Calculated properties

compound	symmetry	system	theory	remark	calculated energy gap [eV]	lab value
Ta$_{2}$Cs$_{3}$As$_{4}$O$_{12}$Cl	R$\bar{3}$	-	r2SCAN	-	3.62	-
A15 AuTa$_{3}$	-	-	HSE12s	-	0.00	band gap = 0 eV (A15, a metal, no gap)
BaSrCdAs2	Cmc21	-	HSE06	-	1.25	-
Sn$_{4}$AlS$_{6}$	Cc	-	r2SCAN+rVV10	-	0.00	-
Pt$_{4}$Mg$_{7}$Y$_{3}$	C2/m	-	r2SCAN	-	0.00	-
ordered Cd$_{0.375}$Zn$_{0.625}$O	Pmc2$_{1}$	-	HSE06	-	1.81	-
V$_{2}$Sr$_{3}$O$_{8}$	R$\bar{3}$m	-	HSE06	-	5.40	band gap = 3.75 eV (powder, UV-vis diffuse reflectance)
C28H14I2N4	P-1	-	r2SCAN+D3(BJ)	doubtful: the gap is so narrow that the bands may be crossed or inverted	0.09	-
Al$_{5}$AuMoTa	Pmm2	+1% biaxial strain in (100), no Poisson relaxation	HSE06	-	0.00	-
GaTe	R$\bar{3}$m	2D form, 1-layer	GAM	-	1.55	GaTe (C2/m): band gap = 1.67 eV (nanostructure, 4 layers, room-temperature photoluminescence peak)
Zn$_{12}$Ni$_{5}$Sr$_{2}$	R$\bar{3}$m	-	r2SCAN	-	0.00	-
Ga$_{2}$SrS$_{4}$	Cccm	-	GW (G0W0 from r2SCAN)	-	4.59	Ga2SrS4 (orthorhombic, Fddd): band gap = 4.4 eV